Crystal & Symmetry & Functional & Result & experiment \\
\hline
SrLa4Te6 & Cmcm & r2SCAN+rVV10 & energy above hull 45 meV/atom; cohesive energy 4.93 eV/atom; states at Fermi level 0.36 per eV per atom; unenhanced Sommerfeld coefficient 9.3 mJ/(mol K²); density 5.87 g/cm³; formation energy with spin-orbit coupling -1.846 eV/atom & - \\
Al$_{2}$LaY & Imm2 & r²SCAN & energy above hull 83 meV/atom; cohesive energy 4.20 eV/atom; states at Fermi level 0.46 per eV per atom; unenhanced Sommerfeld coefficient 4.36 mJ/(mol K²); density 4.55 g/cm³ & - \\
Ba2MgIr4Si4 & Cmcm & r²SCAN & energy above hull 15 meV/atom; cohesive energy 5.68 eV/atom; states at Fermi level 0.44 per eV per atom; unenhanced Sommerfeld coefficient 11.3 mJ/(mol K²); density 8.98 g/cm³; formation energy with spin-orbit coupling -0.856 eV/atom & - \\
Fe$_{4}$P$_{12}$Sc & Im$\bar{3}$ & r²SCAN & energy above hull 71 meV/atom; cohesive energy 4.20 eV/atom; states at Fermi level 0.37 per eV per atom; unenhanced Sommerfeld coefficient 14.6 mJ/(mol K²); density 4.62 g/cm³ & - \\
InIr$_{5}$Sc$_{2}$Si$_{2}$ & P4/mbm & r²SCAN & energy above hull 9 meV/atom; cohesive energy 6.44 eV/atom; states at Fermi level 0.26 per eV per atom; unenhanced Sommerfeld coefficient 6.1 mJ/(mol K²); density 12.91 g/cm³; formation energy with spin-orbit coupling -0.872 eV/atom & - \\
Al$_{16}$Ru$_{7}$Sc$_{6}$ & Fm$\bar{3}$m & r²SCAN & energy above hull 11 meV/atom; cohesive energy 5.05 eV/atom; states at Fermi level 0.58 per eV per atom; unenhanced Sommerfeld coefficient 39.7 mJ/(mol K²); density 5.01 g/cm³ & - \\
Ti2V4C3P3 & C2/c & r²SCAN & energy above hull 0.0 meV/atom; cohesive energy 6.00 eV/atom; states at Fermi level 0.32 per eV per atom; unenhanced Sommerfeld coefficient 9.0 mJ/(mol K²); density 5.16 g/cm³ & - \\
Co6AgP4 & P-6m2 & r²SCAN & energy above hull 56 meV/atom; cohesive energy 4.45 eV/atom; states at Fermi level 0.21 per eV per atom; unenhanced Sommerfeld coefficient 5.5 mJ/(mol K²); density 7.88 g/cm³ & - \\
AlAu$_{6}$Ge & I4/mmm & r²SCAN & energy above hull 92 meV/atom; cohesive energy 3.54 eV/atom; states at Fermi level 0.29 per eV per atom; unenhanced Sommerfeld coefficient 5.52 mJ/(mol K²); density 15.16 g/cm³; formation energy with spin-orbit coupling -0.046 eV/atom & - \\
CeLi$_{3}$P$_{2}$ & P$\bar{3}$m1 & r²SCAN & energy above hull 0.0 meV/atom; cohesive energy 3.71 eV/atom; states at Fermi level 0.06 per eV per atom; unenhanced Sommerfeld coefficient 0.90 mJ/(mol K²); density 3.54 g/cm³ & - \\
CuPd$_{3}$Pt$_{2}$ & P4/mmm & r²SCAN & energy above hull 27 meV/atom; cohesive energy 4.65 eV/atom; states at Fermi level 1.23 per eV per atom; unenhanced Sommerfeld coefficient 17.34 mJ/(mol K²); density 14.78 g/cm³; formation energy with spin-orbit coupling -0.064 eV/atom & - \\
RhSc$_{4}$Te & Pnma & r²SCAN & energy above hull 0.0 meV/atom; cohesive energy 4.81 eV/atom; states at Fermi level 0.70 per eV per atom; unenhanced Sommerfeld coefficient 9.90 mJ/(mol K²); density 5.26 g/cm³; formation energy with spin-orbit coupling -0.836 eV/atom & - \\
Ga$_{2}$NiZn$_{8}$ & C2/m & r²SCAN & energy above hull 92 meV/atom; cohesive energy 2.02 eV/atom; states at Fermi level 0.23 per eV per atom; unenhanced Sommerfeld coefficient 5.9 mJ/(mol K²); density 7.24 g/cm³ & - \\
FePt$_{3}$ & Pmmn & r²SCAN & energy above hull 64 meV/atom; cohesive energy 5.66 eV/atom; states at Fermi level 0.65 per eV per atom; unenhanced Sommerfeld coefficient 6.12 mJ/(mol K²); density 18.09 g/cm³; formation energy with spin-orbit coupling -0.218 eV/atom & FePt3 (Pm-3m): formation enthalpy = -82.78 kJ/mol, or -0.2145 eV/atom (high-temperature direct synthesis calorimetry); FePt3 (isoferroplatinum, Pm-3m): density = 18.41 g/cm³ (calculated from X-ray cell) \\
NbVSn4 & I4/mcm & r²SCAN & energy above hull 90 meV/atom; cohesive energy 4.03 eV/atom; states at Fermi level 0.40 per eV per atom; unenhanced Sommerfeld coefficient 5.64 mJ/(mol K²); density 7.80 g/cm³; formation energy with spin-orbit coupling -0.008 eV/atom & - \\
Ga$_{3}$Sc$_{4}$ & R$\bar{3}$ & r²SCAN & energy above hull 76 meV/atom; cohesive energy 4.10 eV/atom; states at Fermi level 0.72 per eV per atom; unenhanced Sommerfeld coefficient 11.83 mJ/(mol K²); density 4.74 g/cm³ & - \\
ordered ZnGa$_{0.8}$Al$_{0.2}$ & Pmmn & r²SCAN & energy above hull 82 meV/atom; cohesive energy 2.15 eV/atom; states at Fermi level 0.27 per eV per atom; unenhanced Sommerfeld coefficient 1.30 mJ/(mol K²); density 6.34 g/cm³ & - \\
CSe$_{2}$Ti$_{6}$ & C2/m & r²SCAN & energy above hull 13 meV/atom; cohesive energy 5.40 eV/atom; states at Fermi level 0.65 per eV per atom; unenhanced Sommerfeld coefficient 13.77 mJ/(mol K²); density 5.69 g/cm³ & - \\
Au$_{2}$Ca$_{2}$Zn & Immm & r²SCAN & energy above hull 47 meV/atom; cohesive energy 3.19 eV/atom; states at Fermi level 0.40 per eV per atom; unenhanced Sommerfeld coefficient 4.75 mJ/(mol K²); density 7.82 g/cm³; formation energy with spin-orbit coupling -0.700 eV/atom & - \\
HfTa2Al4 & I4/mmm & r²SCAN & energy above hull 44 meV/atom; cohesive energy 5.60 eV/atom; states at Fermi level 0.26 per eV per atom; unenhanced Sommerfeld coefficient 4.27 mJ/(mol K²); density 8.92 g/cm³; formation energy with spin-orbit coupling -0.368 eV/atom & - \\
AsS$_{3}$Sc$_{4}$ & Cmmm & r²SCAN & energy above hull 12 meV/atom; cohesive energy 5.47 eV/atom; states at Fermi level 0.46 per eV per atom; unenhanced Sommerfeld coefficient 8.72 mJ/(mol K²); density 3.96 g/cm³ & - \\
B$_{2}$Fe$_{5}$GaHf$_{2}$ & Pbam & r²SCAN & energy above hull 157 meV/atom; cohesive energy 5.42 eV/atom; states at Fermi level 0.55 per eV per atom; unenhanced Sommerfeld coefficient 13.1 mJ/(mol K²); density 10.23 g/cm³; formation energy with spin-orbit coupling -0.297 eV/atom & - \\
CoSi$_{2}$Zr$_{3}$ & Pnma & r²SCAN & energy above hull 49 meV/atom; cohesive energy 5.96 eV/atom; states at Fermi level 0.54 per eV per atom; unenhanced Sommerfeld coefficient 7.68 mJ/(mol K²); density 6.06 g/cm³ & - \\
Ga$_{4}$Sn & I4/mmm & r²SCAN & energy above hull 133 meV/atom; cohesive energy 2.79 eV/atom; states at Fermi level 0.36 per eV per atom; unenhanced Sommerfeld coefficient 4.30 mJ/(mol K²); density 6.48 g/cm³; formation energy with spin-orbit coupling 0.135 eV/atom & - \\